[r2SCAN meta-GGA] AuCu3-type LaPd3: DOS within ~0.2 eV of E_F = 0.231 states/eV per atom, mean Fermi velocity ⟨v_F⟩ = 7.879 10⁵ m/s, direction-averaged Drude plasma frequency = 4.609 eV, ρ_0λ averaged over transport directions = 18.99 10⁻¹⁶ Ω m²
[r2SCAN meta-GGA] Ca2ThAl6 [P6/mmm]: net spin moment = 0.0 μB per atom
[DFT (PBE)] B10 Ho3 Ta2 [C2/m, No. 12]: mass density = 10.14 g/cm3, N(E_F) = 0.12 per eV per atom
[r2SCAN+U] Bi1 Cr1 Ir1 O6 [P312, No. 149]: net spin moment = 0.0 μB per atom
[phonons alone in r2SCAN, at 300 K] Mn1 Ta2 Tc1 [Fm-3m, No. 225]: electron mean free path λ at 300 K (r2SCAN) = 37.7 nm
[rSCAN] half-Heusler YPtSb, at a pressure of 1 GPa: average volume per atom = 24 Å^3/atom; vs observed: YPtSb (F-43m) at ambient pressure: volume 23.05 Å³/atom (diffraction)
[r2SCAN+rVV10] CaP [P-62m]: mass density = 2.47 g/cm3, E_hull (compound itself excluded from the hull) = -29 meV per atom, cohesive energy E_c = 4.17 eV atom⁻¹
[DFT (PBEsol)] NaCl-type SnP: bulk resistivity at room temperature = 7 μΩ-cm